Calculated properties

With r2SCAN+rVV10, we obtain for C₁₂H₁₆CdK₂N₁₂O₁₆ [C2/m] a volume of 9.7 Å³ per atom.
With vdW-DF-cx, we obtain for marcasite-type RuSb2 [Pnnm] a volume of 21.2 Å³ per atom. Experiment gives it a volume of 21.05 Å³/atom (diffraction).